Q: What does r²SCAN+rVV10 give for MnI2 in P-3m1?
A: The V/N is 33.4 A^3/atom.

Task: estimate the HSE06@PBE result for GaP (at 1 GPa).
Answer: calculated minimum direct band gap 2.892 eV
Experiment gives GaP (F-43m) at ambient pressure a smallest direct gap of 2.77 eV (E0 transition).

Task: estimate the r²SCAN result for Si3P2 in C2/m.
Answer: ΔE_f -0.11 eV atom⁻¹

Task: estimate the r²SCAN result for CuRhMnSb in F4̄3m.
Answer: theoretical density 9.33 g/cm³, cohesive energy E_c 3.97 eV atom⁻¹ and D(E_F) 0.43 per eV per atom

Task: estimate the r²SCAN result for TiHfSr₂O₆ in R32.
Answer: theoretical density 6.44 g/cm³, E_hull (compound itself excluded from the hull) 17 meV/atom and cohesive energy E_c 6.70 eV atom⁻¹

Q: What does r²SCAN give for Sr2BiNbO6 in R3?
A: The theoretical density is 6.23 g/cm³, the E_hull (compound itself excluded from the hull) is 49 meV/atom and the cohesive energy E_c is 5.62 eV atom⁻¹.

Q: What does HSE give for CsBr₂Cl in Pmn2₁?
A: The calculated band gap E_g is 3.48 eV.

Task: estimate the r²SCAN result for CdTe.
Answer: V/N 35.0 A^3/atom
In the lab, it shows a volume of 34.01 Å³/atom (diffraction).